{"compound": "rock-salt LiCl", "space_group": "Fm-3m", "system": "+3% biaxial strain in the (110) plane", "method": "PBEsol", "remark": "without LO-TO splitting", "highest zone-center phonon frequency [cm-1]": 197, "measured": "LiCl (Fm-3m): highest zone-centre phonon = 201 cm⁻¹ (film, far-infrared transmission)"}